Computed values

CuZnSTe [R3m] by WC -> DOS near EF (about ±0.2 eV) 0.595 states/eV per atom, mean Fermi velocity ⟨vF⟩ 4.237 10⁵ m/s
4H-SiC crystal grown at 1700 °C (anion share 1) with Al incorporated at 10^18.5 cm⁻³ by VASP (PBEsol with hybrid band edges) (remark: in holes, at the solubility limit) -> log10 of the doping limit in cm⁻³ 17.19
Dy2Se3 [Pnma] by PBE (remark: 4f levels left out) -> computed direct band gap 0.37 eV
(C4H6O2)(Cl2) [P-1] by r²SCAN+D4 -> ρ_calc 1.64 g/cm3
GaInAs2 [I-42d] by r2SCAN -> elastic Debye temperature θD 293.2 K
CaSn2O5 [Cmcm] by r2SCAN -> cell volume per atom 14 Å3/atom
Y3Pd20Si6 [Fm-3m] by r2SCAN -> cell volume per atom 16 Å3/atom
HfSiO4 [I4_1/amd] by PBE -> cell volume per atom 11 Å3/atom [observed: volume = 10.73 Å³/atom (diffraction)]
SnPb2CGe2 [P3m1] by PW91 (remark: doubtful: it includes the strain energy of another functional's geometry) -> E_form 0.6 eV atom⁻¹
MnZr2NS2 [P-3m1] by r²SCAN+rVV10 -> computed Eg 0.0 eV
La4BiO4I [Cmmm] by r²SCAN+rVV10 -> ρ_calc 6.98 g/cm3, cohesion energy 6.37 eV atom⁻¹
B1 ScS, uniaxial ε_[110] = +2.25%, ε⊥ = 0 by PBEsol -> DOS near EF (about ±0.2 eV) 0.520 states/eV per atom, mean Fermi velocity ⟨vF⟩ 7.280 10⁵ m/s, direction-averaged Drude plasma frequency 6.631 eV, product of resistivity and electron mean free path, averaged over directions 8.643 10⁻¹⁶ Ω m², E_strained − E_unstrained 4.996 meV/atom, uniaxial stress (tension positive) 3.996 GPa